DFT results

Mg3BN3 (No. 123) by DFT (PBEsol) → volume 10.6 Å³/atom; vs lab value: Mg3BN3 (P63/mmc): volume = 12.46 Å³/atom (diffraction)
GaFeZnO4 (No. 74) by DFT (r2SCAN) → volume 10.6 Å³/atom
TiCu2Ag2S4 (No. 121) by optB86b-vdW → volume 19.7 Å³/atom
HfTiSi2As2 (P4mm) by DFT (r2SCAN) → volume 16.7 Å³/atom
Nb6W (C2/m) by MACE-MPA-0 (machine-learned potential) → volume 17.9 Å³/atom
CuAg (No. 123), -1.5% uniaxial strain along [110] by DFT (PBEsol) → volume 14.0 Å³/atom
kermesite (Sb2OS2) by r2SCAN+rVV10 → volume 22.3 Å³/atom; vs lab value: volume = 21.36 Å³/atom (diffraction)
RuCu3O6 (No. 148) by DFT (r2SCAN) → volume 10.1 Å³/atom
AuPtV6 (No. 200) by DFT (r2SCAN) → volume 14.2 Å³/atom
TaZrY2As2 (No. 71) by DFT (PBEsol) → volume 20.6 Å³/atom
YZrBi (I4/mmm) by r2SCAN+rVV10 → volume 26.3 Å³/atom
CF4 (No. 36), at 3 GPa by HSE06+D3 → volume 11.0 Å³/atom; vs lab value: CF4 (C2/c) at ambient pressure: volume = 13.28 Å³/atom (diffraction)
Ga2Y4S (No. 12) by DFT (r2SCAN) → volume 24.7 Å³/atom
GeBr3 (R-3) by rev-vdW-DF2 → volume 34.7 Å³/atom
V2ScAgTe4 (No. 10) by DFT (r2SCAN) → volume 24.8 Å³/atom
ZrHf2S3Se3 (No. 156), at 2 GPa by optPBE-vdW → volume 23.3 Å³/atom